Calculated properties

| Formula | Symmetry | System | Method | Remark | Result | expt. |
|---|---|---|---|---|---|---|
| Ge7Si9 | Pm | (001) surface, ending in 4 Ge over 4 Si, from the bulk band edges | HSE06 | - | surface electron affinity 4.10 eV | - |
| ε-FeSi | - | vanadium atom occupying a Fe lattice site, substituted fraction x = 1/16 | PBEsol | - | substitution energy 0.55 eV | - |
| hexagonal Zr6InSn | P-6m2, #187 | (10-11) slab, terminated by ZrSn over ZrIn | r2SCAN | - | work function 3.86 eV | - |
| cubic NiSbP | P213, #198 | - | HSE06 | - | calculated band gap with spin-orbit coupling 0.00 eV | - |
| Pnma CsPbBr3(010) on F-43m GaAs(110) | - | - | r2SCAN+rVV10 with HSE06 band edges | - | valence offset (film less substrate) -0.749 eV; conduction offset (film less substrate) -0.388 eV | - |
| CrFe2Ru | P4/mmm | - | r2SCAN | - | resistivity times mean free path along worst axis 8.33 ×10⁻¹⁶ Ω m²; spin polarisation of current -31 % | - |
| Mo0.75W0.25Te2/SnS2 van der Waals heterostructure | - | - | r2SCAN+rVV10 with HSE06 band edges | unreliable, as it has next to no gap; this method failed a lab check: barrier for holes | hole barrier from the lower sheet into the upper -2.30 eV | - |
| orthorhombic CaPb4S5 | Immm, #71 | - | r2SCAN+rVV10 | - | electron density of states mass 0.52 m_e; effective density of conduction states at 300 K 9.4e+18 per cm³; distance to the next conduction band 0.38 eV; hole mass 0.25 m_e; hole density of states mass 0.39 m_e; effective density of valence states at 300 K 6.2e+18 per cm³ | - |
| monoclinic K2Co3(P2O7)2·2H2O | P21/c, #14 | - | r2SCAN+U | - | shear modulus 27 GPa; Young's modulus 72 GPa | - |
| orthorhombic Ba2AgPaS5 | Cmc21, #36 | - | r2SCAN+rVV10 | - | energy above hull 8 meV/atom; cohesive energy 5.19 eV/atom; density 5.41 g/cm³; formation energy with spin-orbit coupling -1.875 eV/atom | - |
| tetragonal CrNi12Ga3 | P4/mmm, #123 | - | r2SCAN | - | nearest neighbours (Cr–Ni) 2.48 Å; nearest neighbours (Ni–Ni) 2.48 Å; nearest neighbours (Ni–Ga) 2.49 Å | - |
| β-BeO | - | - | r2SCAN | - | bulk modulus 213 GPa | BeO (wurtzite, P63mc): bulk modulus = 220.1 GPa |
| rhombohedral Pb4GeS2Se3 | R-3m, #166 | biaxially strained by -1.5% in the (11-20) plane | HSE06 | - | volume 26.2 Å³ per atom | - |
| triclinic GaAlSTeSe | P1, #1 | - | MS1 | doubtful: it includes the strain energy of another functional's geometry | energy of mixing from GaAlSSe2 and GaAlSTe2 in the Cc structure 9.929 meV/atom | - |
| amorphous tantalum-niobium-boron-nitrogen (62 at.% Ta, 6 at.% Nb, 26 at.% B and 6 at.% N) | - | - | r2SCAN | a learned potential made the glass | harmonic heat capacity (500 K) 0.192 J/(g K); harmonic heat capacity (600 K) 0.196 J/(g K) | - |
| rhombohedral Ag6SiF12 | R-3, #148 | - | r2SCAN | may be too low, without LO-TO splitting | highest phonon frequency 686 cm-1 | - |
| cubic Sr4NiSb3O12 | Im-3m, #229 | - | r2SCAN+U | - | nearest neighbours (Sb–O) 1.96 Å; nearest neighbours (Ni–O) 2.08 Å; nearest neighbours (Sr–O) 2.86 Å | - |
| rhombohedral Cs4GeCl6 | R-3c, #167 | - | r2SCAN+rVV10 shifted to the HSE06 gap | - | refractive index at long wavelengths 1.75; electronic permittivity 3.05; refractive index at 589 nm 1.79; birefringence at long wavelengths 0.010; birefringence at 589 nm 0.011; Abbe number 27 | - |
| amorphous Ti43Nb29Si28 oxide | - | - | r2SCAN+rVV10 | a learned potential made the glass | harmonic heat capacity (500 K) 0.744 J/(g K); harmonic heat capacity (600 K) 0.778 J/(g K) | - |
| monoclinic Na3GaP2O8 | C2/m, #12 | - | r2SCAN | - | hole mass (harmonic mean over directions) 1.878 m_e | - |
| hexagonal Ti3Se3S | P63/m, #176 | - | r2SCAN | - | wavelength (dip in reflectance) 390 nm; reflectance (dip in reflectance) 24 % | - |
| monoclinic La3RuGe | Pm, #6 | - | r2SCAN | - | hydrostatic bulk modulus 54.1 GPa | - |
| chalcopyrite CuAlSe2 | - | - | r2SCAN | - | lattice thermal conductivity along c at 300 K by the Boltzmann equation in r2SCAN 6.04 W/(m K) | - |
| orthorhombic SrRhPdAl5 | Imm2, #44 | - | r2SCAN | metallic, and in good metals electrons carry most of the heat | bulk over shear modulus 1.91; longitudinal sound speed 5.34 km/s; transverse sound speed 2.97 km/s; mean sound speed 3.30 km/s; Debye temperature 370 K; minimum lattice thermal conductivity 0.89 W/(m K) | - |
| monoclinic Hf2Cr4Ge3C3 | C2/c, #15 | - | r2SCAN | - | calculated band gap 0.00 eV | - |
| KMnCl3 | Pm-3m | - | r2SCAN+U | - | Neel temperature 108 K; mean field temperature 156 K; Curie Weiss temperature -193 K; magnon bandwidth 16 meV; fastest magnon speed 7.0 km/s | KMnCl3 (Pnma): Néel temperature = 100 K (roughly); KMnCl3 (phase not stated): Curie-Weiss temperature = -74 K (fit between 18 and 300 C, magnetic susceptibility) |
| orthorhombic GdAlO3 | - | (100) slab, 5.3 Å thick | PBEsol | - | surface ionization energy 5.61 eV | - |
| trigonal ScAl2Si2 | P-3m1, #164 | (0001) slab, 18.5 Å thick | LDA | - | surface energy 1.13 J/m² | - |
| tetragonal Ga2SiSe | I-42d, #122 | Si vacancy, under the most favorable growth conditions for the defect | r2SCAN with HSE06 band edges | further charges may be stable | formation energy with Fermi level in mid gap 1.77 eV | - |
| BiMnPaO6 | P312 | - | HSE06 | - | sizes of the largest moments within atomic spheres (Mn) 2.64 μB | - |
| LaYTe3 | Cmcm | - | r2SCAN and r2SCAN+rVV10 | - | static dielectric constant 18.9 | - |
| rhombohedral Sr2Mn(BO3)2 | R-3m, #166 | - | r2SCAN+U | - | mean spins with what they induce (Mn) 5 μB | - |